{"compound": "trigonal Rb3Sb2Br9", "space_group": "P-3m1", "observed": "optical gap = 2.48 eV (at an unstated temperature)", "method": "HSEsol", "theoretical energy band gap [eV]": 2.3}
{"compound": "MgCrO4", "space_group": "Cmcm", "method": "HSE06 with spin-orbit coupling", "HSE06 direct–fundamental gap difference including SOC [eV]": 0.09, "SOC-induced band gap narrowing (HSE06) [eV]": 0.00}
{"compound": "tetragonal SrPtBi", "space_group": "I41md", "method": "r²SCAN+rVV10", "Sr 4d contribution to N(E_F) in states per eV per Sr atom": 0.19, "Pt 5d contribution to N(E_F) in states per eV per Pt atom": 0.28, "Bi 6s contribution to N(E_F) in states per eV per Bi atom": 0.017, "Bi 6p contribution to N(E_F) in states per eV per Bi atom": 0.47}
{"compound": "cubic NaMgRhH6", "space_group": "F-43m", "method": "MACE-MPA-0 (machine-learned potential)", "isotropic shear modulus μ (Hill approximation) [GPa]": 31.19, "aggregate Young's modulus Y (VRH) [GPa]": 78.00, "C11 [GPa]": 93.15, "C12 [GPa]": 31.54, "C44 [GPa]": 31.45, "Hill-averaged Poisson ratio": 0.250}
{"compound": "monoclinic Y6GaSe5", "space_group": "C2/m", "method": "r2SCAN", "Bader partial charge averaged over Y sites [e]": 1.71, "Bader partial charge averaged over Ga sites [e]": -2.29, "Bader partial charge averaged over Se sites [e]": -1.59}
{"compound": "orthorhombic Si2CGe", "space_group": "Pmc21", "system": "-1.5% biaxial strain in the (100) plane", "method": "HSE06", "theoretical energy band gap [eV]": 0.0}
{"compound": "tetragonal K2Na(NH2)3", "space_group": "P42/m", "method": "r2SCAN", "⟨V_Bader⟩(K) [Å^3]": 21.0, "⟨V_Bader⟩(Na) [Å^3]": 9.2, "⟨V_Bader⟩(N) [Å^3]": 21.5, "⟨V_Bader⟩(H) [Å^3]": 5.7}
{"compound": "tetragonal NiRhTeO6", "space_group": "P42nm", "method": "r²SCAN+U", "principal EFG component V_zz at the Ni site [×10²¹ V/m²]": -0.80, "EFG asymmetry parameter η at the Ni site": 0.17, "magnitude of the Ni quadrupole coupling constant [MHz]": 3.13, "max. NQR freq. (Ni) [MHz]": 1.57, "principal EFG component V_zz at the Rh site [×10²¹ V/m²]": -14.8, "EFG asymmetry parameter η at the Rh site": 0.19}
{"compound": "monoclinic CaIrZnGa", "space_group": "C2/m", "method": "r2SCAN", "atomic volume [Å³ per atom]": 19}
{"compound": "orthorhombic LiSr3As2H", "space_group": "Pnma", "method": "r2SCAN", "strongest IR peak position [cm⁻¹]": 847, "I_IR of the strongest band [km/mol]": 1341, "combined IR intensity of all vibrational modes [km/mol]": 6214, "max. polar LO freq. [cm⁻¹]": 918}
{"compound": "orthorhombic Ba3SiI2", "space_group": "Fddd", "method": "r²SCAN+rVV10", "elastic stiffness C44 [GPa]": 8.3, "elastic stiffness C55 [GPa]": 21.6, "elastic stiffness C66 [GPa]": 8.9}
{"compound": "amorphous Y2O3", "system": "S on O's site, mean over sites", "method": "HSE06", "remark": "this method missed its lab check; a learned potential made the glass", "ε_vert(+2→+1) − E_VBM [eV]": 4.85, "vertical charge transition level below the CBM, charge +2 to +1 [eV]": 0.29, "ε_vert(+1→0) − E_VBM [eV]": 2.51, "vertical charge transition level below the CBM, charge +1 to 0 [eV]": 2.65, "ε_vert(0→+1) − E_VBM [eV]": -0.01, "vertical charge transition level below the CBM, charge 0 to +1 [eV]": 5.17}
{"compound": "orthorhombic Ni5In", "space_group": "Cmmm", "method": "HSE06", "DOS within ~0.2 eV of E_F [states/eV per atom]": 0.274, "spin polarization near E_F [%]": -11.05, "highest spin moment of any atom [μB]": 0.847}
{"compound": "tetragonal Nb4VNi4P4", "space_group": "I4/m", "method": "r2SCAN", "Bader partial charge averaged over Nb sites [e]": 1.13, "Bader partial charge averaged over V sites [e]": 0.76, "Bader partial charge averaged over Ni sites [e]": -0.10, "Bader partial charge averaged over P sites [e]": -1.23}
{"compound": "α-quartz SiO2", "space_group": "P3221", "system": "pair made of a P dopant on a Si site and a H interstitial (P_Si–H_i)", "method": "PBE0", "binding energy for P_Si (q = +1) + H_i (q = -1) → (P_Si-H_i) (q = 0) (energy released on pairing) [eV]": 2.14}
{"compound": "orthorhombic HfP2S6", "space_group": "Fdd2", "method": "r2SCAN", "refractive index for light polarized along the a axis": 1.998, "refractive index for light polarized along the b axis": 2.167, "n (E ∥ c)": 2.380}
{"compound": "Fe5Co3", "space_group": "Immm", "method": "r2SCAN", "450 nm reflectance [%]": 50, "550 nm reflectance [%]": 51, "633 nm reflectance [%]": 54, "650 nm reflectance [%]": 54}
{"compound": "CaFeOSe", "space_group": "Cmc21", "method": "r²SCAN and HSE06", "remark": "signs depend on the cell's orientation", "piezoelectric coefficient d15 [pC/N]": -8.7, "piezoelectric coefficient d24 [pC/N]": -9.9, "piezoelectric coefficient d31 [pC/N]": 0.7, "piezoelectric coefficient d32 [pC/N]": -4.0, "piezoelectric coefficient d33 [pC/N]": 0.7}
{"compound": "LaCo3Zn2", "space_group": "P6/mmm", "method": "r2SCAN", "perceptual lightness L*": 78, "CIELAB red-green coordinate a*": -1, "CIE b*": 1, "colour coordinate C* (CIELAB)": 1}
{"compound": "trigonal MgZn5Se4Te2", "space_group": "P31m", "system": "(10-10)-oriented surface, 12.4 Å film", "method": "r2SCAN", "theoretical energy band gap [eV]": 2.5}
{"compound": "Zr2NiSi3", "space_group": "Fmmm", "method": "HSE12s+SOC", "DOS within ~0.4 eV of E_F [states/eV per atom]": 0.207}
{"compound": "rhombohedral Ba2ScBiO6", "space_group": "R-3", "system": "neutral missing O atom (V_O), 30-atom cell", "method": "HSEsol", "theoretical largest gap near E_F [eV]": 2.458, "theoretical energy of the lowest unoccupied state relative to the highest occupied state [eV]": 2.458}
{"compound": "orthorhombic V3Ru7", "space_group": "Immm", "method": "r2SCAN", "Drude plasma energy ħΩ_p [eV]": 3.81, "root-mean-square Fermi velocity [×10⁵ m/s]": 3.03, "resistivity–mean free path product (ρλ) [×10⁻¹⁶ Ω m²]": 11.6, "ω_p,min [eV]": 3.03, "highest plasma frequency ω_p in any direction [eV]": 4.23, "ρ × λ (best axis) [×10⁻¹⁶ Ω m²]": 8.76}
{"compound": "IrCu3", "space_group": "Pmmm", "method": "AM05", "remark": "without LO-TO splitting", "highest Γ-point phonon frequency [cm⁻¹]": 242}
{"compound": "orthorhombic Li2CdSiS4", "space_group": "Pmn21", "system": "N dopant on a S site (N_S), site 2a at 0 0.69 0.34", "method": "r²SCAN with HSE06 band edges", "remark": "further charges may be stable", "emission bandwidth at 300 K for electron capture by a center of charge 0 [eV]": 0.52}
{"compound": "tetragonal YMgSn2", "space_group": "I-42m", "method": "r2SCAN", "DOS at the Fermi level [per eV per atom]": 0.19}
{"compound": "triclinic ZnGa2Te3Se", "space_group": "P1", "system": "hole transport", "method": "r²SCAN + spin-orbit coupling", "Seebeck coefficient (1e+18 cm⁻³ doping, 300 K) [μV/K]": 398, "Seebeck coefficient (1e+19 cm⁻³ doping, 300 K) [μV/K]": 216, "Seebeck coefficient (1e+20 cm⁻³ doping, 300 K) [μV/K]": 102, "Seebeck coefficient (1e+21 cm⁻³ doping, 300 K) [μV/K]": 41}
{"compound": "La6Sn3O2", "space_group": "I4/mmm", "method": "HSE06", "DOS within ~0.4 eV of E_F [states/eV per atom]": 0.413}
{"compound": "orthorhombic MoNiB2", "space_group": "Pnma", "method": "r²SCAN, for the best-conducting or the mean polarisation", "remark": "above a zero of ε1 at 0.54 eV that is too damped to count", "lowest plasmon resonance energy (max-conductivity or avg. polarization) [eV]": 23.90}
{"compound": "Cd(0001) on VN(110) (rock salt structure)", "method": "r²SCAN+rVV10", "W_sep [J/m²]": 1.57, "W_ad (capped at 2γ_metal) [J/m²]": 0.92, "wetting angle [°]": 0, "metal–substrate distance [Å]": 2.31}
{"compound": "monoclinic ScV2O6", "space_group": "Cm", "method": "r²SCAN+U", "elastic stiffness C11 [GPa]": 235, "elastic stiffness C12 [GPa]": 93.8, "elastic stiffness C13 [GPa]": 93.6, "elastic stiffness C22 [GPa]": 281, "elastic stiffness C23 [GPa]": 97.3, "elastic stiffness C33 [GPa]": 195}
{"compound": "BaNb0.25Sn0.75O3", "space_group": "Pm-3m", "system": "random alloy", "method": "r2SCAN", "average magnitude of the local Nb spin moment (atomic spheres) [μB]": 0.35}